Calculated properties

BiGeTaO6 in Pc was studied in r2SCAN+rVV10, where its density equals 7.48 g/cm³, its energy above competing phases equals 98 meV/atom and its cohesive energy equals 5.75 eV/atom. Within PBEsol, TaAgCuAl in #99 is found to have a resistivity times mean free path, ρλ (mean over directions) of 14.69 10⁻¹⁶ Ω m², a resistivity times mean free path, ρλ (in the basal plane) of 12.65 10⁻¹⁶ Ω m², a resistivity times mean free path, ρλ (along c) of 21.68 10⁻¹⁶ Ω m², a Poisson's ratio (Hill average) of 0.304, a longitudinal speed of sound in a polycrystal of 4.869 km/s and a transverse speed of sound in a polycrystal of 2.583 km/s. half-Heusler ZrPdSn was studied in r2SCAN, averaged at 300 K, where its mean hole mass equals 0.76 mₑ. Within r2SCAN+rVV10, alpha-Na2MgPb is found to have a density of 4.14 g/cm³, an energy above competing phases of -31 meV/atom, a cohesive energy of 2.04 eV/atom and a states at Fermi level of 0.02 per eV per atom. CaLu2O4 in R3m was studied in HSE06, where its calculated least direct gap equals 5.36 eV. Within LDA, Heusler ScPd2Al is found to have a density of states within about 0.2 eV of the Fermi level of 0.465 states/eV per atom and a mean Fermi velocity of 6.356 10⁵ m/s. Within r²SCAN, CrGe3O8 in #65 is found to have an energy of formation of -1.89 eV per atom. Within rev-vdW-DF2, ThPoTe3 in #129 is found to have a density of 8.30 g/cm³, an energy above competing phases of 37 meV/atom and a states at Fermi level of 0.46 per eV per atom. Pd2GeSi in P21 (+1.6% biaxial strain in the (001) plane) was studied in rev-vdW-DF2, where its density of states within about 0.2 eV of the Fermi level equals 0.311 states/eV per atom. cubic sodium selenoantimonate was studied in r2SCAN+rVV10, where its density equals 4.11 g/cm³, its energy above competing phases equals -5 meV/atom and its cohesive energy equals 3.00 eV/atom. CHN2Cl2 in #2 was studied in r2SCAN+D4, where its energy of formation equals 0.19 eV per atom. niobium diphosphide (NbP2) in #12 was studied in rev-vdW-DF2, where its volume equals 16.1 Å³ per atom. Within the RPA on formation and cohesion (on PBEsol's orbitals), pentaniobium trisilicide (Nb5Si3) in #140 is found to have a formation energy by the RPA of -0.70 eV per atom. Experiment gives it a formation enthalpy of -452.2 kJ/mol. zinc-blende gallium arsenide in #216 was studied in PBEsol, where its bulk modulus equals 70 GPa. When it is measured, the bulk modulus is 75 GPa (cubic). Within r²SCAN, hexagonal terbium(III) oxide is found to have a density of 8.85 g/cm³ and an energy above competing phases of 39 meV/atom. In the lab, Tb2O3 (Ia-3) shows a density of 7.91 g/cm³. Within PBE, double perovskite La2MnTiO6 is found to have a density of 6.13 g/cm³, an energy above competing phases of 40 meV/atom and a cohesive energy of 6.60 eV/atom. Within r²SCAN, SrNiSb in P63/mmc is found to have a density of 5.86 g/cm³, a cohesive energy of 3.72 eV/atom and a states at Fermi level of 0.719 per eV per atom. Within r2SCAN+rVV10, RbCaHF2 in #123 is found to have a net moment of 0.00 μB per atom. rock-salt calcium sulfide in #225 was studied in SCAN, where its hole mass (harmonic mean over directions) equals 0.522 m_e. Within r²SCAN, nepheline (NaAlSiO4) in P63 is found to have a calculated least direct gap of 5.24 eV. La2AlRhO6 in P21/c was studied in r2SCAN+rVV10, where its calculated band gap equals 2.04 eV. Cs2MnPdF6 in Fm-3m was studied in r²SCAN, where its net moment equals 0.30 μB per atom. kermesite (antimony oxysulfide) in #2 was studied in a Pourbaix diagram (r2SCAN+rVV10, with tabulated energies of ions and oxides), where its largest share of its atoms other than O and H that dissolve or leave as gas at pH 7 from −0.7 to 0.7 V equals 100 %, its volume of the solids with oxygen that it turns into where it is least stable at pH 7 from −0.7 to 0.7 V, over its own equals 0.0 and its largest driving force to decompose in water at pH 7 from −0.7 to 0.7 V equals 1.70 eV per atom. Within PBEsol, InAl2P2As in #44 (remark: doubtful) is found to have a static permittivity of 12.2. Within rev-vdW-DF2, ZnBe2I4Br2 in #72 is found to have a calculated band gap of 3.10 eV. Within phonons alone in r2SCAN, at 300 K, BaIr2P2 in I4/mmm is found to have a mean free path of electrons at 300 K in r2SCAN of 4.4 nm. Within r2SCAN+rVV10, TlAgHgTeSe in #62 is found to have a density of 8.46 g/cm³, an energy above competing phases of 38 meV/atom and a cohesive energy of 2.51 eV/atom. Cs2HfS3 in #63 was studied in r2SCAN+rVV10, where its calculated band gap equals 2.33 eV. GaSb grown at 400 °C (anion share 0.45) with Be at a doping level of 10^19.62 cm⁻³ was studied in VASP (PBEsol), where its log10 of the holes per cm³ equals 19.62, its log10 of the compensating charge per cm³ equals 12.3 and its supersaturation equals -0.158 eV. Within PBE, Lu3Mn2Si3 in #63 is found to have an energy of formation of -0.65 eV per atom. tin disulfide (SnS2) in #227 was studied in SCAN, where its calculated band gap equals 1.50 eV. In experiments on SnS2 (P-3m1), the band gap is 2.17 eV. Eu2BeSi3 in P6/mmm was studied in r²SCAN, where its density equals 5.46 g/cm³, its cohesive energy equals 4.27 eV/atom and its states at Fermi level equals 0.52 per eV per atom.